We ran r2SCAN+DMFT at 600 K with a fixed double counting on B2 TiCo (Pm-3m) (double counting: fixed, kelvin: 600) and found that its magnetic ions' share of the states at the poorer edge of the gap by DMFT, taken as 0 if there is no gap or a wide band sets it is 0.00 %.
We ran DFT-r2SCAN on Y₄BSe₃ (R-3m, No. 166) and found that its formation energy is -1.6 eV per atom.
When CoN (cobalt mononitride) (F-43m, No. 216) (+2% (110) biaxial strain, out-of-plane dimension fixed) is calculated with PBEsol+DMFT, the largest lasting moment of a d shell in the paramagnet is 0.359 μB, the largest instantaneous moment of a d shell is 1.682 μB and the mass enhancement of the quasiparticles is 1.543.
When MnCoZn₄ (P4/mmm, No. 123) (-3% strain applied along the [100] axis) is calculated with DFT-r2SCAN (remark: doubtful), the volume is 14 Å³ per atom.
We ran DFT-r2SCAN on Rb₆MgSi₈ (Pa-3, No. 205) and found that its volume is 37 Å³ per atom.
When CoAg₄Ni₃ (Pm, No. 6) is calculated with DFT-PBEsol (remark: doubtful), the formation energy is 0.3 eV per atom.
When ordered Mg₀.₈Hg₀.₂Te (R-3m, No. 166) (under an applied pressure of 1 GPa) is calculated with DFT-r2SCAN, the density of states within about 0.2 eV of the Fermi level is 0.162 states/eV per atom.
When ScZrSi (P4/nmm) is calculated with SOGGA, the density of states within about 0.2 eV of the Fermi level is 0.791 states/eV per atom.
We ran r2SCAN+rVV10 on glassy gallium zinc tungsten oxide (Zn/(Ga+Zn+W) = 0.37, W/(Ga+Zn+W) = 0.17) (remark: a learned potential made the glass; this method failed its lab check; its conductivities tend to be low) and found that its Allen-Feldman thermal conductivity (600 K) is 0.763 W/(m K).
We ran r2SCAN with HSE06 band edges on Y-site Gd (GdY) in weberite-type Y₃TaO₇ (C222₁, No. 20) (Wyck. 4a, frac. coords. -0.03 0 0) (remark: Its formation energy is below zero at every Fermi level, so either the crystal takes up this defect in bulk, or a competing phase that would limit it isn't listed) and found that its emission width at 300 K (hole capture at charge -2) is 0.62 eV.
When ordered PdIn₀.₇₅Al₀.₂₅ (R3, No. 146) is calculated with DFT-r2SCAN, the plasma frequency is 5.00 eV, the rms Fermi velocity is 7.27 ×10⁵ m/s, the resistivity times mean free path is 15.0 ×10⁻¹⁶ Ω m², the lowest plasma frequency is 5.00 eV, the highest plasma frequency is 5.01 eV and the resistivity times mean free path along best axis is 14.9 ×10⁻¹⁶ Ω m².
When ordered Cd₀.₂₅Zn₀.₇₅Te (P-43m, No. 215) (atoms: as cut) is calculated with G₀W₀@r2SCAN, the computed band gap by G0W0 is 2.28 eV.
We ran OFR2 on MgO₂ (magnesium peroxide) (Cmcm, No. 63) and found that its volume is 10 Å³ per atom.
We ran DFT-r2SCAN on Cr₈O₂₁ (P-1, No. 2) and found that its largest atomic moment is 2.17 μB, its magnetisation is 0.00 T and its lead of parallel spins over the best other order is -30 meV per magnetic atom.
When YPd₅Au₂ (I4/mmm, No. 139) is calculated with DFT-r2SCAN (remark: metallic, and in good metals electrons carry most of the heat), the bulk over shear modulus is 3.24, the longitudinal sound speed is 4.09 km/s, the transverse sound speed is 1.91 km/s, the mean sound speed is 2.15 km/s, the Debye temperature is 251 K and the minimum lattice thermal conductivity is 0.67 W/(m K).
We ran DFT-HSE06 on CeZn₃As₃ (Ama2, No. 40) and found that its computed band gap is 0.7 eV.
We ran DFT-r2SCAN on La₄RuAu₃ (P4/mmm, No. 123) and found that its net magnetic moment is 0.0 μB per atom.
We ran a Pourbaix diagram (r2SCAN, with tabulated energies of ions and oxides) on Zr₇N₈ (P-1, No. 2) (pH: 0) and found that its driving force to decompose in water at pH 0 and 0.3 V is 1.86 eV per atom, its share of its atoms other than O and H that dissolve or leave as gas at pH 0 and 0.3 V is 53 % and its volume of the solids with oxygen that it turns into at pH 0 and 0.3 V, over its own is 1.3.
We ran r2SCAN+rVV10 on C₄H₁₄F₅InN₂ (Ibam, No. 72) and found that its energy above hull is 51 meV/atom, its cohesive energy is 4.00 eV/atom and its density is 2.31 g/cm³.
When TiTa2Fe3 (P4/mmm) is calculated with DFT-r2SCAN, the elastic constant (C11) is 317 GPa, the elastic constant (C12) is 113 GPa, the elastic constant (C13) is 110 GPa, the elastic constant (C33) is 320 GPa, the elastic constant (C44) is 79.6 GPa and the elastic constant (C66) is 81.3 GPa.
We ran DFT-r2SCAN on LaFeBC (P4/nmm, No. 129) and found that its elastic constant (C11) is 203 GPa, its elastic constant (C12) is 117 GPa, its elastic constant (C13) is 60.4 GPa, its elastic constant (C33) is 187 GPa, its elastic constant (C44) is 52.3 GPa and its elastic constant (C66) is 99.7 GPa.
When MnPd₅ (Amm2, No. 38) is calculated with SOGGA, the density of states within about 0.4 eV of the Fermi level is 1.303 states/eV per atom and the largest spin moment on one atom is 3.822 μB.
When CePdAs (P6₃/mmc, No. 194) is calculated with DFT-r2SCAN, the formation energy is -1.3 eV per atom.
When C₁₂H₈F₂N₂ (P2₁/c, No. 14) is calculated with r2SCAN+rVV10, the energy above hull is 378 meV/atom, the cohesive energy is 5.21 eV/atom and the density is 1.55 g/cm³.
When TcO₂F₃ (P-1, No. 2) is calculated with r2SCAN+rVV10, the elastic constant (C45) is 2.3 GPa, the elastic constant (C46) is -0.6 GPa and the elastic constant (C56) is -1.9 GPa.
We ran DFT-r2SCAN on Zr₂Co (Pnma, No. 62) and found that its reflectance (450 nm) is 57 %, its reflectance (550 nm) is 53 %, its reflectance (633 nm) is 52 % and its reflectance (650 nm) is 52 %.
We ran DFT-r2SCAN on Bi7Ta3O18 (P1) and found that its volume is 15 Å³ per atom. Measurements on it find a volume of 14.47 Å³/atom (293 K, diffraction).
When La₈GeTe₄S₃ (R-3m, No. 166) is calculated with r2SCAN+rVV10, the colour CIELAB (L*) is 54, the colour CIELAB (a*) is 0.00, the colour CIELAB (b*) is -6 and the colour CIELAB (C*) is 6.
We ran DFT-r2SCAN on Fe₂PtCu (I4/mmm, No. 139) and found that its computed band gap with spin-orbit coupling is 0.00 eV.
When CaV2O6 (P-31m) is calculated with DFT-HSE06, the computed band gap is 3.1 eV.
When C₁₂H₄N₂S₂ (P-1, No. 2) is calculated with r2SCAN+rVV10 shifted to the HSE06 gap, the computed onset above band gap is 0.09 eV, the onset of direct absorption at 10 per μm is 2.66 eV, the direct absorption at 589 nm is 0.85 per μm and the efficiency of an ideal solar cell 0.5 μm thick by direct absorption is 19.3 %.
We ran DFT-HSE06 on Sn₃PbGe₈ (Cm, No. 8) and found that its formation energy is 0.1 eV per atom.